PET-OMat-S (machine-learned potential) run on In4Al3N2P5 (R3m) (remark: without LO-TO splitting) finished: maximum zone-center phonon frequency (no LO-TO splitting) = 687 cm-1
r2SCAN+U run on Ca3Mn2O6 (I4/mmm) (remark: without LO-TO splitting) finished: maximum zone-center phonon frequency (no LO-TO splitting) = 643 cm-1
DFT (PBEsol) run on Ta3HfV2C6 (P4mm) (remark: without LO-TO splitting) finished: maximum zone-center phonon frequency (no LO-TO splitting) = 739 cm-1
DFT (PBEsol) run on Al4In2AsSb5 (P3m1), on the lattice of Ga2Al4AsSb5 (remark: without LO-TO splitting) finished: maximum zone-center phonon frequency (no LO-TO splitting) = 367 cm-1
r2SCAN meta-GGA run on ZrCu2S3 (C2/m) (remark: has imaginary modes; without LO-TO splitting) finished: maximum zone-center phonon frequency (no LO-TO splitting) = 362 cm-1
HSE06 hybrid DFT run on AlCuNiTa (F-43m) (remark: without LO-TO splitting) finished: maximum zone-center phonon frequency (no LO-TO splitting) = 289 cm-1
r2SCAN+rVV10 run on InYSeS (P-6m2) (remark: without LO-TO splitting) finished: maximum zone-center phonon frequency (no LO-TO splitting) = 287 cm-1
r2SCAN+rVV10 run on GeAs2Te4 (Pnma) (remark: without LO-TO splitting) finished: maximum zone-center phonon frequency (no LO-TO splitting) = 202 cm-1
DFT (PBEsol) run on ZnMgO2 (Pmmn) (remark: without LO-TO splitting) finished: maximum zone-center phonon frequency (no LO-TO splitting) = 527 cm-1
DFT (PBEsol) run on Bi2O2Se (I4/mmm) (remark: without LO-TO splitting) finished: maximum zone-center phonon frequency (no LO-TO splitting) = 431 cm-1
PET-MAD-S 1.6 (machine-learned potential) run on GaZn2LaGe (Imm2) (remark: without LO-TO splitting) finished: maximum zone-center phonon frequency (no LO-TO splitting) = 213 cm-1
r2SCAN+D3(BJ) run on NbTe2Br2 (P-1), +4.5% biaxial strain in the (001) plane, other dimensions held (remark: without LO-TO splitting) finished: maximum zone-center phonon frequency (no LO-TO splitting) = 259 cm-1
BKS (force field) run on pyrite-type SiO2 (Pa-3) (remark: without LO-TO splitting) finished: maximum zone-center phonon frequency (no LO-TO splitting) = 1106 cm-1; vs observed: SiO2 (rutile (stishovite), P42/mnm): highest zone-centre phonon 967 cm⁻¹ (Raman scattering)
r2SCAN+rVV10 run on AgGaTe2 (P21/c) (remark: without LO-TO splitting) finished: maximum zone-center phonon frequency (no LO-TO splitting) = 228 cm-1
r2SCAN meta-GGA run on Mg2SiO4 (I-42d) (remark: without LO-TO splitting) finished: maximum zone-center phonon frequency (no LO-TO splitting) = 948 cm-1; vs observed: Mg2SiO4 (Fd-3m): highest zone-centre phonon 834 cm⁻¹ (Raman)
r2SCAN meta-GGA run on ZnHg2SnS4 (I-42m) (remark: without LO-TO splitting) finished: maximum zone-center phonon frequency (no LO-TO splitting) = 295 cm-1
r2SCAN meta-GGA run on NaGeNbO5 (P21/c) (remark: without LO-TO splitting) finished: maximum zone-center phonon frequency (no LO-TO splitting) = 944 cm-1
SevenNet-0+D3(BJ) (machine-learned potential) run on AgCaSeCl (R-3m) (remark: without LO-TO splitting) finished: maximum zone-center phonon frequency (no LO-TO splitting) = 229 cm-1
HSE06 hybrid DFT run on ZrVW2 (P4/mmm) (remark: without LO-TO splitting) finished: maximum zone-center phonon frequency (no LO-TO splitting) = 299 cm-1
DFT (PBEsol) run on Sr6Ag3AlSn2 (C2), +1% uniaxial strain along [001] (remark: without LO-TO splitting) finished: maximum zone-center phonon frequency (no LO-TO splitting) = 222 cm-1
PET-OMAD-S (machine-learned potential) run on InAlBAs3 (Pmn21) (remark: without LO-TO splitting) finished: maximum zone-center phonon frequency (no LO-TO splitting) = 586 cm-1
r2SCAN+rVV10 run on ZnPSeS2 (C2/m) (remark: without LO-TO splitting) finished: maximum zone-center phonon frequency (no LO-TO splitting) = 561 cm-1
PET-OMat-S (machine-learned potential) run on YCdAsSe (R3m) (remark: without LO-TO splitting) finished: maximum zone-center phonon frequency (no LO-TO splitting) = 209 cm-1
r2SCAN+rVV10 run on K8Bi2Se (Immm) (remark: without LO-TO splitting) finished: maximum zone-center phonon frequency (no LO-TO splitting) = 157 cm-1